Computed values

Task: estimate the r2SCAN meta-GGA result for rhombohedral PrNdN2 (R-3m).
Answer: volume per atom 17.4 Å³/atom

Task: estimate the r²SCAN+U+rVV10 result for orthorhombic AlCrO2Cl2 (Pmm2).
Answer: size of the Cr NMR quadrupolar coupling CQ 14.1 MHz and maximum chromium nuclear quadrupole resonance (NQR) frequency 7.10 MHz

Q: What does PET-OMAD-S (machine-learned potential) give for orthorhombic PtAu2 (Cmcm)?
A: The volume per atom is 16.3 Å³/atom.

Task: estimate the MACE-MPA-0 (machine-learned potential) result for monoclinic AlSbO4 (P21/c).
Answer: ΔHf -2.26 eV/atom

Q: What does r2SCAN meta-GGA give for tetragonal YNiSiN (P4/nmm)?
A: The second-order elastic constant C11 is 225 GPa, the second-order elastic constant C12 is 114 GPa, the second-order elastic constant C13 is 120 GPa, the second-order elastic constant C33 is 339 GPa, the second-order elastic constant C44 is 106 GPa and the second-order elastic constant C66 is 82.7 GPa.

Task: estimate the r2SCAN meta-GGA result for orthorhombic HfCoNiCu (Pmmm).
Answer: orbital-resolved DOS at EF for Hf 5d (eV⁻¹ per Hf atom) 0.18, orbital-resolved DOS at EF for Co 3d (eV⁻¹ per Co atom) 0.084, orbital-resolved DOS at EF for Ni 3d (eV⁻¹ per Ni atom) 0.071 and orbital-resolved DOS at EF for Cu 3d (eV⁻¹ per Cu atom) 0.045

Task: estimate the r²SCAN+rVV10 result for rhombohedral BaCaN (R3m).
Answer: Im ε_inter at ħω = 3 eV 8.2 and Im ε_inter at ħω = 5 eV 4.1

Task: estimate the r2SCAN meta-GGA result for hexagonal ScCu2Al3 (P6/mmm).
Answer: compression modulus 112 GPa

Task: estimate the r2SCAN meta-GGA result for orthorhombic Co2Pd (Pnma).
Answer: second-order elastic constant C44 46.9 GPa, second-order elastic constant C55 50.4 GPa and second-order elastic constant C66 41.7 GPa

Task: estimate the DFT (PBEsol) result for rhombohedral Pb3SnS4 (R-3m) (at 4 gigapascals).
Answer: lowest zone-center optical phonon frequency (negative if imaginary) 46.71 cm⁻¹

Task: estimate the r2SCAN meta-GGA result for monoclinic Ca8Pt2Sb (C2/m).
Answer: ρλ figure of merit along the worst transport axis 48.5 ×10⁻¹⁶ Ω m²

Q: What does DFT (PBEsol) give for tetragonal In2GaAsSb2 (P-4m2)?
A: The lowest zone-center optical phonon frequency (negative if imaginary) is 32.15 cm⁻¹.

Task: estimate the Boltzmann equation in r²SCAN result for tetragonal ZnBeO2 (I-42d) (temperature: 300).
Answer: lattice thermal conductivity (κxx + κyy + κzz)/3 at 300 K (r2SCAN, BTE) 26.67 W m⁻¹ K⁻¹, 300 K lattice thermal conductivity (LTC) in the lowest-κ direction from r2SCAN Boltzmann transport calculations 23.49 W m⁻¹ K⁻¹, κph anisotropy ratio (max/min, 300 K, r2SCAN-BTE) 1.20, mean fractional phonon linewidth at T = 300 K from r²SCAN Boltzmann transport calculations 0.89 % and ratio of coherence conductivity κc to total lattice thermal conductivity κL at 300 K (BTE with the r2SCAN functional) 1.14 %

Task: estimate the DFT-LDA result for trigonal Ba2CaTe3 (P-3m1).
Answer: electron effective mass 0.33 m_e

Q: What does r2SCAN meta-GGA give for rhombohedral ordered Mg0.2Hg0.2Zn0.6S (R3m)?
A: The lowest zone-center optical phonon frequency (negative if imaginary) is 26.00 cm⁻¹, the orientationally averaged electronic relative permittivity εr,∞ is 5.567 and the polarization-averaged long-wavelength refractive index is 2.360.

Q: What does DFT (PBEsol) give for tetragonal LaSF (P4/nmm)?
A: The computed minimum vertical band gap is 1.281 eV.
In the lab, it shows a band gap of 2.71 eV (powder, diffuse reflectance).

Q: What does rev-vdW-DF2 give for zinc blende HgSe (F-43m)?
A: The a-axis lattice constant is 6.212 Å.
As measured, it has a = 6.084 Å (cubic).

Task: estimate the r2SCAN meta-GGA result for cubic La12Co6Ga (Im-3) (remark: the magnetic order is undecided).
Answer: largest site-resolved magnetic moment 0.98 Bohr magnetons, μ0M 0.02 T, abs((N_↑ − N_↓)/(N_↑ + N_↓)) at EF 8 % and energy of the lowest non-ferromagnetic order relative to the ferromagnetic state -16 meV per magnetic atom

Task: estimate the r2SCAN meta-GGA result for monoclinic PdP3O9 (Cc).
Answer: mass per unit volume 3.54 g/cm3

Task: estimate the r²SCAN+rVV10 result for rhombohedral Ag4NiTe4 (R-3).
Answer: ΔHf -0.11 eV/atom

Task: estimate the r2SCAN meta-GGA result for Cu2MgO4 (R3m) (at 600 K).
Answer: cubic anharmonicity of the forces at classical thermal amplitudes as a percentage of the harmonic term 25, four-phonon scattering as a percentage of all scattering of heat-carrying phonons 12 and Wigner coherence term as a percentage of total κL 11

Task: estimate the r²SCAN with HSE06 band edges result for Zr-site Cr (Cr_Zr) in cubic Ba2PtZrO6 (Fm-3m) (under the most favorable growth conditions for the defect) (remark: further charges may be stable).
Answer: defect formation energy at the valence band maximum (q = +1) 1.30 eV, defect formation energy at the valence band maximum (q = 0) 2.18 eV and defect formation energy at the valence band maximum (q = -1) 3.49 eV

Task: estimate the r²SCAN+U result for triclinic Cu3Mn2F12·12H2O (P-1).
Answer: Curie–Weiss temperature -3.4 K

Task: estimate the r²SCAN+rVV10 result for a Ta2Ni(101) [I4/mcm]/AlN(10-10) [P63mc] junction.
Answer: d_min (film–substrate) 2.00 Å and interfacial dipole energy 0.86 eV

Q: What does HSE06 hybrid DFT give for triclinic C9H3BCl4F2N2 (P-1)?
A: The computed smallest valence-to-conduction band separation at the same k-point is 2.04 eV and the computed Eg (with SOC) is 2.00 eV.

Task: estimate the r2SCAN meta-GGA result for PaPt3 (P63/mmc).
Answer: phonon cutoff energy 19 meV

Task: estimate the a calculation of effective masses (r²SCAN on HSE06's structure, without spin-orbit coupling) result for zinc blende ZnTe.
Answer: abs(Ec↑ − Ec↓) 0.00 eV, splitting between the lowest and next conduction bands at the conduction band minimum 3.11 eV, closest approach in energy of the top valence band to the next lower band around the VBM 0.00 eV, smallest principal effective mass of holes 0.51 m_e, largest principal effective mass of holes 0.51 m_e and absolute VBM offset between spin channels 0.00 eV
In the lab, it shows a hole mass of 0.65 m_e (zincblende).

Q: What does r2SCAN meta-GGA give for orthorhombic Sr2PdSn (Amm2)?
A: The Vzz(Pd) is -11.0 ×10²¹ V/m², the electric field gradient asymmetry η at the palladium nucleus is 0.09, the size of the Pd NMR quadrupolar coupling CQ is 175 MHz, the maximum palladium nuclear quadrupole resonance (NQR) frequency is 52.5 MHz, the Vzz(Sn) is -8.26 ×10²¹ V/m² and the electric field gradient asymmetry η at the tin nucleus is 0.25.

Task: estimate the r²SCANh result for monoclinic BePbS2 (C2/m).
Answer: computed energy band gap 0.95 eV

Q: What does r²SCAN+rVV10 give for rhombohedral K4LaTb3Se8 (R-3m)?
A: The volume per atom is 29.4 Å³/atom.

Task: estimate the r²SCAN+rVV10 result for C18H8Cl4O2 (C2/c).
Answer: computed smallest valence-to-conduction band separation at the same k-point 2.74 eV

Task: estimate the r2SCAN meta-GGA result for orthorhombic Fe2NiSi3 (P212121) (non-spin-polarized).
Answer: computed smallest valence-to-conduction band separation at the same k-point 0.39 eV